Within r²SCAN+rVV10, monoclinic Ba2Bi2O5(10-1)/rhombohedral antimony telluride (0001) is found to have a work of separation of 0.293 J/m², a shortest distance across of 3.12 Å and an interface dipole of -0.573 eV.

Within r²SCAN+SOC, the MoIr2 (101) surface [No. 141] (7.6-Å-thick slab) (remark: doubtful: it includes the strain energy of another functional's geometry) is found to have a surface energy of 3.41 J/m2.

Mg3Pd4Ga [No. 139] was studied in r2SCAN meta-GGA, where its states at the Fermi level equals 0.40 per eV per atom.

HfZr2TiN4 [No. 25] was studied in r2SCAN meta-GGA, where its density of states within about 0.4 eV of the Fermi level equals 0.354 states/eV per atom and its energy relative to the Pmmm order equals -9.833 meV/atom.

As measured, MoO2 (P21/c) has a = 4.86, c = 2.79 Å (distorted rutile, rutile-type tetragonal cell of distorted structure, on the paper's own axes). Within r²SCANh, monoclinic MoO2 is found to have a lattice constant a of 5.534 Å, a lattice constant b of 4.857 Å, a lattice constant c of 5.623 Å and a cell angle β of 119.77 degrees.

TiTa3C2As2 [No. 156] was studied in r2SCAN meta-GGA, where its field gradient Vzz (Ti) equals 0.89 ×10²¹ V/m², its field gradient's asymmetry (Ti) equals 0.00, its quadrupole coupling size (Ti) equals 5.31 MHz and its highest NQR line (Ti) equals 1.14 MHz.

Within r2SCAN meta-GGA, Hf3Si5 [I41/amd] is found to have a density of 8.57 g/cm³, an energy above competing phases of 8 meV/atom, a cohesive energy of 5.94 eV/atom and a states at Fermi level of 0.25 per eV per atom.

Na2TlAgF6 [No. 146] was studied in HSE06 hybrid DFT, where its calculated least direct gap equals 2.72 eV, its calculated band gap with spin-orbit coupling equals 2.62 eV and its calculated least direct gap with spin-orbit coupling equals 2.62 eV.

When SnO (P4/nmm) at ambient pressure is measured, the volume is 18.13 Å³/atom (296 K, diffraction). SnO [No. 64] (4 GPa) was studied in r²SCAN+D3(BJ), where its volume equals 16.0 Å³/atom.

the SrAuP (11-20) surface [No. 194] (8.6-Å-thick slab) was studied in DFT-LDA, where its surface electron affinity equals 3.45 eV.

Ag2MnCr2Se6 [No. 12] was studied in r2SCAN meta-GGA, where its electron density of states mass equals 5.4 m_e, its effective density of conduction states at 300 K equals 3.1e+20 per cm³, its distance to the next conduction band of its spin equals 0.14 eV, its hole mass equals 0.54 m_e, its hole density of states mass equals 0.60 m_e and its effective density of valence states at 300 K equals 1.2e+19 per cm³.

Within r2SCAN meta-GGA, kesterite Ag2ZnGeSe4 is found to have an electron density of states mass of 0.10 m_e, an effective density of conduction states at 300 K of 8e+17 per cm³, a distance to the next conduction band of 1.86 eV, a hole mass of 0.59 m_e, a hole density of states mass of 0.73 m_e and an effective density of valence states at 300 K of 1.6e+19 per cm³.